Simulation summary

Crystal & Space group & System & measured & Method & Remark & Result \\
\hline
zinc-blende beryllium selenide (BeSe) & - & - & - & GGA-PBEsol & - & mean coefficient of linear thermal expansion at T = 300 K 6.744 ppm/°C; mode-averaged Grüneisen parameter at T = 300 K 0.834; C$_p$ at 300 K 39.54 J/(mol K); absolute entropy at 298.15 K 43.32 J/(mol K) \\
B1 lead(II) telluride (PbTe) & - & - & linear thermal expansion coefficient 20 10⁻⁶/K (rock-salt, 300 K), Grüneisen parameter 2.03 (rocksalt, X-ray diffraction), heat capacity 50.6 J/(mol K) (single crystal), standard entropy 110 J/(mol K) (altaite, 298.15 K) & GGA-PBEsol & - & mean coefficient of linear thermal expansion at T = 300 K 18.87 ppm/°C; mode-averaged Grüneisen parameter at T = 300 K 2.069; C$_p$ at 300 K 51.10 J/(mol K); absolute entropy at 298.15 K 109.24 J/(mol K) \\
L12 AuPd$_3$ & Pm-3m, no. 221 & - & - & PET-OMAD-S (machine-learned potential) & - & mean coefficient of linear thermal expansion at T = 300 K 11.29 ppm/°C; mode-averaged Grüneisen parameter at T = 300 K 2.226; C$_p$ at 300 K 98.08 J/(mol K); absolute entropy at 298.15 K 149.64 J/(mol K) \\
PbGe$_3$O$_8$ & Immm, no. 71 & - & - & PET-OMAD-S (machine-learned potential) & - & mean coefficient of linear thermal expansion at T = 300 K 8.667 ppm/°C; mode-averaged Grüneisen parameter at T = 300 K 1.621; C$_p$ at 300 K 225.0 J/(mol K); absolute entropy at 298.15 K 214.4 J/(mol K) \\
rock-salt KCl & Fm-3m & - & linear thermal expansion coefficient 37 10⁻⁶/K (rocksalt, 293 K), Grüneisen parameter 1.44 (298 K, thermodynamic Grüneisen parameter), heat capacity 51.4 J/(mol K) (300 K), standard entropy 82.59 J/(mol K) (298.15 K) & GGA-PBE & - & mean coefficient of linear thermal expansion at T = 300 K 40.33 ppm/°C; mode-averaged Grüneisen parameter at T = 300 K 1.603; C$_p$ at 300 K 51.52 J/(mol K); absolute entropy at 298.15 K 85.36 J/(mol K) \\
rock-salt strontium sulphide (SrS) & Fm-3m, no. 225 & - & linear thermal expansion coefficient 14 10⁻⁶/K (rock salt, 298 K), heat capacity 48.7 J/(mol K) (298 K), standard entropy 16.3 cal/(mol K) (298.15 K, low-temperature calorimetry) & GGA-PBEsol & - & mean coefficient of linear thermal expansion at T = 300 K 13.32 ppm/°C; mode-averaged Grüneisen parameter at T = 300 K 1.443; C$_p$ at 300 K 48.08 J/(mol K); absolute entropy at 298.15 K 67.74 J/(mol K) \\
B1 hafnium mononitride (HfN) & - & - & linear thermal expansion coefficient 6.9 10⁻⁶/K (293 to 1373 K, porosity 3.1%), heat capacity 39.4 J/(mol K) (298.15 K), standard entropy 45.66 J/(mol K) (298 K) & PET-OMAD-S (machine-learned potential) & - & mean coefficient of linear thermal expansion at T = 300 K 5.400 ppm/°C; mode-averaged Grüneisen parameter at T = 300 K 1.495; C$_p$ at 300 K 39.42 J/(mol K); absolute entropy at 298.15 K 44.58 J/(mol K) \\
rock-salt cesium hydride (CsH) & Fm-3m, no. 225 & - & heat capacity 40.6 J/(mol K) (298 K) & GGA-PBEsol & doubtful & mean coefficient of linear thermal expansion at T = 300 K 35.99 ppm/°C; mode-averaged Grüneisen parameter at T = 300 K 1.019; C$_p$ at 300 K 41.38 J/(mol K); absolute entropy at 298.15 K 72.18 J/(mol K) \\
B3 beryllium telluride (BeTe) & - & - & linear thermal expansion coefficient 7.66 10⁻⁶/K (300 K, handbook value) & GGA-PBEsol & - & mean coefficient of linear thermal expansion at T = 300 K 7.260 ppm/°C; mode-averaged Grüneisen parameter at T = 300 K 0.853; C$_p$ at 300 K 41.28 J/(mol K); absolute entropy at 298.15 K 52.86 J/(mol K) \\
Al$_2$PN & P-4m2, no. 115 & - & - & LDA & - & mean coefficient of linear thermal expansion at T = 300 K 3.530 ppm/°C; mode-averaged Grüneisen parameter at T = 300 K 0.636; C$_p$ at 300 K 75.44 J/(mol K); absolute entropy at 298.15 K 66.44 J/(mol K) \\
molybdenum (Mo) & - & P = 2.5 GPa & Mo (Im-3m) at ambient pressure: linear thermal expansion coefficient 5 10⁻⁶/K (at STP), Grüneisen parameter 1.647 (derived from tabulated expansion, bulk modulus, density and specific heat), heat capacity 24.1 J/(mol K), standard entropy 6.8 cal/(mol K) (298 K) & GGA-PBE & - & mean coefficient of linear thermal expansion at T = 300 K 5.130 ppm/°C; mode-averaged Grüneisen parameter at T = 300 K 1.664; C$_p$ at 300 K 23.88 J/(mol K); absolute entropy at 298.15 K 29.19 J/(mol K) \\
diamond (carbon) (C) & - & P = 9 GPa & C (Fd-3m) at ambient pressure: standard entropy 2.4 J/(mol K) (298.15 K, evaluated table of thermochemical data); C (diamond, Fd-3m) at ambient pressure: linear thermal expansion coefficient 1 10⁻⁶/K (below 500 C), Grüneisen parameter 1.1 (293 K, from expansion), heat capacity 6.11 J/(mol K) (298 K) & PET-OMAD-S (machine-learned potential) & - & mean coefficient of linear thermal expansion at T = 300 K 1.258 ppm/°C; mode-averaged Grüneisen parameter at T = 300 K 0.915; C$_p$ at 300 K 6.288 J/(mol K); absolute entropy at 298.15 K 2.405 J/(mol K) \\
NaLi3 & Fm-3m & - & - & GGA-PBE & - & mean coefficient of linear thermal expansion at T = 300 K 45.28 ppm/°C; mode-averaged Grüneisen parameter at T = 300 K 1.003; C$_p$ at 300 K 98.92 J/(mol K); absolute entropy at 298.15 K 134.48 J/(mol K) \\
cubic strontium fluoride (SrF2) & Fm-3m, no. 225 & - & linear thermal expansion coefficient 18.1 10⁻⁶/K (fluorite, single crystal), Grüneisen parameter 1.62 (298 K, from thermal expansion, thermal and elastic data), heat capacity 69.9 J/(mol K) (295 K), standard entropy 82.13 J/(mol K) (298 K) & GGA-PBEsol & - & mean coefficient of linear thermal expansion at T = 300 K 17.73 ppm/°C; mode-averaged Grüneisen parameter at T = 300 K 1.670; C$_p$ at 300 K 69.75 J/(mol K); absolute entropy at 298.15 K 81.90 J/(mol K) \\
B2 MoW & Pm-3m, no. 221 & - & - & GGA-PBEsol & - & mean coefficient of linear thermal expansion at T = 300 K 4.677 ppm/°C; mode-averaged Grüneisen parameter at T = 300 K 1.680; C$_p$ at 300 K 47.70 J/(mol K); absolute entropy at 298.15 K 61.22 J/(mol K) \\
scheelite-type calcium tungsten oxide (CaWO4) & - & - & linear thermal expansion coefficient 14.1 10⁻⁶/K (scheelite, polycrystal, 298 to 1123 K, dilatometry), Grüneisen parameter 1.177 (tetragonal, 293 K, Hill average of measured adiabatic single-crystal elastic constants), heat capacity 114.1 J/(mol K) (single crystal, 298.15 K, adiabatic calorimetry), standard entropy 126.4 J/(mol K) (single crystal, 298 K) & PET-OMAD-S (machine-learned potential) & - & mean coefficient of linear thermal expansion at T = 300 K 10.31 ppm/°C; mode-averaged Grüneisen parameter at T = 300 K 1.020; C$_p$ at 300 K 115.02 J/(mol K); absolute entropy at 298.15 K 131.64 J/(mol K) \\
Y4Se3S & Pm-3m & - & - & GGA-PBEsol & - & mean coefficient of linear thermal expansion at T = 300 K 12.93 ppm/°C; mode-averaged Grüneisen parameter at T = 300 K 1.994; C$_p$ at 300 K 196.32 J/(mol K); absolute entropy at 298.15 K 286.72 J/(mol K) \\
body-centered cubic tantalum metal (Ta) & - & - & linear thermal expansion coefficient 6.7 10⁻⁶/K (273 to 773 K), Grüneisen parameter 1.64 (300 K, thermodynamic value), heat capacity 25.4 J/(mol K) (298 K), standard entropy 9.9 cal/(mol K) (298 K) & PET-OMAD-S (machine-learned potential) & - & mean coefficient of linear thermal expansion at T = 300 K 7.894 ppm/°C; mode-averaged Grüneisen parameter at T = 300 K 1.836; C$_p$ at 300 K 24.65 J/(mol K); absolute entropy at 298.15 K 43.34 J/(mol K) \\
cubic boron arsenide (BAs) & F-43m, no. 216 & - & linear thermal expansion coefficient 3.6 10⁻⁶/K (zinc blende, 300 K, single-crystal XRD plus neutron powder diffraction), Grüneisen parameter 0.82 (cubic), heat capacity 34.99 J/(mol K) (298 K), standard entropy 31.5 J/(mol K) (298 K) & PET-OMAD-S (machine-learned potential) & - & mean coefficient of linear thermal expansion at T = 300 K 3.842 ppm/°C; mode-averaged Grüneisen parameter at T = 300 K 0.730; C$_p$ at 300 K 34.82 J/(mol K); absolute entropy at 298.15 K 33.16 J/(mol K) \\
zinc telluride (ZnTe) & - & P = 2 GPa & ZnTe (F-43m) at ambient pressure: linear thermal expansion coefficient 8.33 10⁻⁶/K (298 K), heat capacity 50.2 J/(mol K) (300 K), standard entropy 79.496 J/(mol K); ZnTe (zincblende, F-43m) at ambient pressure: Grüneisen parameter 0.07 (low-temperature limit, from thermal expansion) & GGA-PBEsol & - & mean coefficient of linear thermal expansion at T = 300 K 5.988 ppm/°C; mode-averaged Grüneisen parameter at T = 300 K 0.726; C$_p$ at 300 K 48.04 J/(mol K); absolute entropy at 298.15 K 80.60 J/(mol K) \\
Os$_2$RuTi$_3$ & P-3m1, no. 164 & - & - & GGA-PBEsol & - & mean coefficient of linear thermal expansion at T = 300 K 5.798 ppm/°C; mode-averaged Grüneisen parameter at T = 300 K 1.694; C$_p$ at 300 K 138.12 J/(mol K); absolute entropy at 298.15 K 162.12 J/(mol K) \\
xenotime-type scandium orthophosphate (ScPO4) & - & - & linear thermal expansion coefficient 5.5 10⁻⁶/K (zircon, 293 to 1473 K, average over axes, high-temperature XRD), linear thermal expansion coefficient 8.4 10⁻⁶/K (zircon, along c, 293 to 1473 K, high-temperature XRD), heat capacity 93.05 J/(mol K) (298 K) & PET-OMAD-S (machine-learned potential) & - & mean coefficient of linear thermal expansion at T = 300 K 5.139 ppm/°C; linear thermal expansion coefficient perpendicular to the c axis at 300 K 4.429 ppm/°C; linear thermal expansion coefficient parallel to the c axis at 300 K 6.560 ppm/°C; mode-averaged Grüneisen parameter at T = 300 K 0.896; C$_p$ at 300 K 99.00 J/(mol K); absolute entropy at 298.15 K 84.78 J/(mol K) \\
rutile zinc difluoride (ZnF2) & P4$_2$/mnm, no. 136 & - & linear thermal expansion coefficient 9.8 10⁻⁶/K, Grüneisen parameter 0.97, heat capacity 65.7 J/(mol K) (298 K), standard entropy 73.68 J/(mol K) (298 K) & GGA-PBEsol & - & mean coefficient of linear thermal expansion at T = 300 K 7.608 ppm/°C; mode-averaged Grüneisen parameter at T = 300 K 0.809; C$_p$ at 300 K 65.52 J/(mol K); absolute entropy at 298.15 K 75.66 J/(mol K) \\
B3 zinc(II) oxide (ZnO) & - & - & ZnO (P63mc): linear thermal expansion coefficient 3 10⁻⁶/K (ceramic, 298 K, 0.5% porosity), Grüneisen parameter 0.64 (298 K), standard entropy 10.4 cal/(mol K) (298 K, heat capacity integration); ZnO (zincite, P63mc): heat capacity 40.25 J/(mol K) (298 K) & PET-OMAD-S (machine-learned potential) & - & mean coefficient of linear thermal expansion at T = 300 K 3.366 ppm/°C; mode-averaged Grüneisen parameter at T = 300 K 0.509; C$_p$ at 300 K 40.44 J/(mol K); absolute entropy at 298.15 K 45.76 J/(mol K) \\